First-principles data

Within DFT-r2SCAN, K2Ga2Sn (space group I4/mmm, no. 139) is found to have an unscreened free-electron (Drude) plasma energy of 1.81 eV, a minimum unscreened plasma energy over polarizations of 1.45 eV, an energy of the lowest-lying plasmon of 10.17 eV, an opaque-surface solar absorptance α_sol of 55 %, a T_vis of a 10 nm film of 25 % and a bandwidth of hyperbolic dispersion of 0.00 eV.

Cu2ZrTeSe2 (space group C2/m, no. 12) was studied in r²SCAN shifted to the HSE06 gap, where its theoretical optical absorption onset relative to Eg equals 0.26 eV, its direct absorption onset at α = 10 μm⁻¹ equals 1.74 eV, its α at 589 nm (direct transitions only) equals 16 per μm and its ideal solar cell efficiency for a 0.5 μm thick absorber with direct absorption only equals 16.9 %.

Within vdW-DF3-opt1, molybdenum mononitride (MoN) (space group P63/mmc, no. 194) (+1% axial strain in the [0001] direction) (remark: without LO-TO splitting) is found to have a highest Γ-point phonon frequency of 593 cm^-1.

Within DFT-PBEsol, CdHgSTe (space group R3m, no. 160) (under biaxial strain of -1.2% in the (10-10) plane) is found to have a min. optical phonon freq. at Γ (imag. as negative) of 15.24 cm^-1.

CaBi4S7 (space group Cm, no. 8) was studied in HSE06 + SOC, where its intrinsic conductivity per unit relaxation time (σ/τ) at T = 600 K equals 0.00024 ×10¹⁸ per Ω m s and its intrinsic conductivity per unit relaxation time (σ/τ) at T = 900 K equals 0.012 ×10¹⁸ per Ω m s.

FeNi5Pt6 (space group Immm, no. 71) was studied in DFT-r2SCAN, where its E_form equals -0.19 eV/atom.

Within DFT-HSE06, Sn on In's site next to a vacancy of In in bixbyite In2O3 (space group Ia-3) (remark: the host may rearrange around Sn_In–v_In(+1)) is found to have a binding energy of the complex for Fermi energy at mid-gap (positive = bound) of 0.43 eV.

In experiments on C10H6O4N4 (Fmmm), the volume is 9.86 Å³/atom (293 K, diffraction). Within r²SCAN+rVV10, C10H6O4N4 (space group Fmmm, no. 69) is found to have an atomic volume of 9.3 Å^3/atom.

Li5Fe5Si7O24 (space group P1) was studied in r²SCAN+U, where its E_form equals -2.49 eV/atom.

Within DFT-r2SCAN, K2Mg(H2P2O7)2·2H2O (space group P-1, no. 2) is found to have a max. polar LO freq. of 3477 cm^-1.

BiGeSbO6 (space group P-31c, no. 163) was studied in DFT-r2SCAN, where its ΔE(VB1–VB2) equals 1.12 eV.

MgAgSe2O6 (space group C2/m, no. 12) (+2.4% axial strain in the [100] direction) was studied in DFT-HSE06, where its atomic volume equals 15.2 Å^3/atom.

An O-site vacancy (V_{O}) in ordered Mg0.25Cd0.75O (space group Pmmm, no. 47) (Wyckoff position 1e at (0, 0.5, 0)) was studied in DFT-HSE06 (remark: further charges may be stable), where its (+2/+1) defect level above the top of the valence band equals 1.27 eV, its (+2/+1) defect level below the bottom of the conduction band equals 0.01 eV, its (+1/0) defect level above the top of the valence band equals 1.29 eV and its (+1/0) defect level below the bottom of the conduction band equals 0.00 eV.

Within DFT-PBEsol, YbCo2 (space group Fd-3m) is found to have a majority-spin plasma energy of 2.7 eV, a majority-spin DOS at EF of 0.16 per eV per atom, an electron-phonon coupling strength in the majority-spin channel of 0.11, a majority-spin transport electron-phonon coupling constant of 0.12, a minority-spin plasma energy of 1.8 eV and a density of states at the Fermi energy in the minority spin channel of 2.33 per eV per atom.

HgMnTeO6 (space group P312, no. 149) was studied in r²SCAN+U, where its Curie transition temperature equals 7.5 K, its magnetic transition temperature from mean-field theory (MFT) equals 10 K, its paramagnetic Curie temperature θp equals 10 K, its bandwidth of spin-wave excitations equals 2.9 meV, its spin-wave stiffness coefficient equals 7.3 meV Å² and its exchange constant A equals 0.08 pJ/m.

Within r²SCAN+rVV10, ordered ZnTe0.25Se0.75 (space group Pmm2, no. 25) is found to have an E_form of -0.74 eV/atom.